Computed values

Au₂CuV (I-4m2, no. 119) by r2SCAN (remark: not the ground state) -> density of states within about 0.2 eV of the Fermi level 0.816 states/eV per atom, mean Fermi velocity 2.527 10⁵ m/s, spin polarisation near the Fermi level 52.86 %, largest spin moment on one atom 2.317 μB
SnMn₃ (P6₃/mmc, no. 194), 2 GPa by HSE12s -> density of states within about 0.2 eV of the Fermi level 0.456 states/eV per atom, spin polarisation near the Fermi level -49.26 %, largest spin moment on one atom 3.869 μB; vs measured: SnMn3 (P63/mmc) at ambient pressure: ordered moment 3 μB (for Mn, by neutron diffraction)
TiMoCSi (R3m, no. 160), 1.5 GPa by BLYP -> density of states within about 0.2 eV of the Fermi level 0.790 states/eV per atom, mean Fermi velocity 3.303 10⁵ m/s
Au₇CoSi₂ (I4/mmm, no. 139) by PBEsol+SOC (remark: doubtful) -> density of states within about 0.2 eV of the Fermi level 0.689 states/eV per atom
Ni₂Cu₃ (C2/m, no. 12) by rev-vdW-DF2 -> density of states within about 0.2 eV of the Fermi level 0.781 states/eV per atom
RuTiK₂O₆ (Fm-3m, no. 225) by PBEsol -> density of states within about 0.2 eV of the Fermi level 0.439 states/eV per atom, shear modulus (Hill average) 112.3 GPa, Young's modulus (Hill average) 278.7 GPa, elastic constant C11 361.4 GPa, elastic constant C12 87.43 GPa, elastic constant C44 98.37 GPa
TaNbAsP (Pmm2), -1% biaxial strain in the (001) plane by LDA -> density of states within about 0.2 eV of the Fermi level 0.123 states/eV per atom
ZrHfCN (P3m1, no. 156), (11-20)-oriented surface, 6.4 Å thin film by r2SCAN+SOC -> density of states within about 0.2 eV of the Fermi level 0.377 states/eV per atom
NiYb₂BaO₅ (Immm, no. 71), (100)-oriented surface, 5.5 Å thin film by LDA -> density of states within about 0.2 eV of the Fermi level 2.044 states/eV per atom, spin polarisation near the Fermi level -78.23 %, largest spin moment on one atom 1.268 μB
GaRe₂C (P6₃/mmc, no. 194) by SCAN -> density of states within about 0.2 eV of the Fermi level 0.729 states/eV per atom
A15 SnV₃ (Pm-3n, no. 223), uniaxial strain ε = -1.5% along [110] by PBEsol -> density of states within about 0.2 eV of the Fermi level 1.543 states/eV per atom, energy relative to the unstrained cell -0.068 meV/atom, uniaxial stress, positive in tension -0.423 GPa
PtSnVSe₆ (Cm, no. 8) by rVV10 -> density of states within about 0.2 eV of the Fermi level 0.485 states/eV per atom, spin polarisation near the Fermi level 65.58 %, largest spin moment on one atom 1.346 μB
Pb₂Cr (P6₂22, no. 180) by HSE06 (remark: not the ground state) -> density of states within about 0.2 eV of the Fermi level 0.405 states/eV per atom, spin polarisation near the Fermi level 6.92 %, largest spin moment on one atom 4.512 μB
Al₃NiRhPt (P4mm, no. 99), uniaxial strain ε = +2.4% along [110] by r2SCAN -> density of states within about 0.2 eV of the Fermi level 0.427 states/eV per atom, energy relative to the unstrained cell 3.664 meV/atom, uniaxial stress, positive in tension 3.478 GPa
Zn₃Au₂Ni (P4/mmm, no. 123) by r2SCAN+rVV10 -> density of states within about 0.2 eV of the Fermi level 0.332 states/eV per atom
AuMo₄C₂As (P-6m2, no. 187) by HSE06 -> density of states within about 0.2 eV of the Fermi level 0.486 states/eV per atom
NbTiSc₂Ge₂ (P-4m2, no. 115) by PBEsol -> density of states within about 0.2 eV of the Fermi level 0.880 states/eV per atom
CaMgAgAuZn (C2221) by PBEsol -> density of states within about 0.2 eV of the Fermi level 0.487 states/eV per atom
MgPd₂Zr (Fm-3m, no. 225) by LDA+SOC -> density of states within about 0.2 eV of the Fermi level 0.636 states/eV per atom
Ni₄LuGe (F-43m, no. 216), in the unit cell of LuNi₄Sn by LDA (VWN) -> density of states within about 0.2 eV of the Fermi level 0.903 states/eV per atom
TiY₃O (Pm-3m, no. 221) by OFR2 -> density of states within about 0.2 eV of the Fermi level 1.096 states/eV per atom, spin polarisation near the Fermi level -1.62 %, largest spin moment on one atom 1.178 μB
NbTi₃C₂N₂ (R3m, no. 160), (11-20)-oriented surface, 4.6 Å thin film by PBEsol -> density of states within about 0.2 eV of the Fermi level 0.491 states/eV per atom
Mo₃W₂Nb₄ (P-3m1, no. 164) by HSE06 -> density of states within about 0.2 eV of the Fermi level 0.418 states/eV per atom
hexagonal Mn₃Ge, (0001) in-plane biaxial strain of +1.6% by r2SCAN -> density of states within about 0.2 eV of the Fermi level 0.746 states/eV per atom, spin polarisation near the Fermi level -37.34 %, largest spin moment on one atom 3.679 μB, energy relative to the unstrained cell 3.107 meV/atom, mean in-plane stress, positive in tension 1.897 GPa; vs measured: unstrained Mn3Ge (hexagonal, breathing kagome, P63/mmc): ordered moment 2.2 μB (for Mn, 10 K, polarized neutron diffraction)
InPdCuY (F-43m, no. 216), in the unit cell of YPtPdIn by LAK -> density of states within about 0.2 eV of the Fermi level 0.544 states/eV per atom, mean Fermi velocity 5.693 10⁵ m/s
Al₂AuPt (Fm-3m, no. 225), in the unit cell of PtPdAl₂ by HSE06 -> density of states within about 0.2 eV of the Fermi level 0.171 states/eV per atom, mean Fermi velocity 15.22 10⁵ m/s
Fe₅Ca (P6/mmm, no. 191) by r2SCAN -> density of states within about 0.2 eV of the Fermi level 0.756 states/eV per atom, spin polarisation near the Fermi level -67.86 %, largest spin moment on one atom 2.832 μB
CoGe2 (P-62m) by PBEsol -> density of states within about 0.2 eV of the Fermi level 0.777 states/eV per atom, largest spin moment on one atom 0.466 μB
Ni₅CoFe (Imm2, no. 44) by PBEsol -> density of states within about 0.2 eV of the Fermi level 1.222 states/eV per atom, spin polarisation near the Fermi level -72.70 %, largest spin moment on one atom 2.553 μB
GaAg₂Ca₃ (P4/mmm, no. 123), (100) in-plane biaxial strain of +1% by rev-vdW-DF2 -> density of states within about 0.2 eV of the Fermi level 0.613 states/eV per atom
SnAu₂Cd (Fm-3m, no. 225) by HSE06 -> density of states within about 0.2 eV of the Fermi level 0.379 states/eV per atom, mean Fermi velocity 12.42 10⁵ m/s, elastic constant C11 80.72 GPa, elastic constant C12 84.11 GPa, elastic constant C44 -0.63 GPa
ordered Sb₁.₅P₁.₅AsAl (Imm2, no. 44) by PBEsol -> density of states within about 0.2 eV of the Fermi level 0.304 states/eV per atom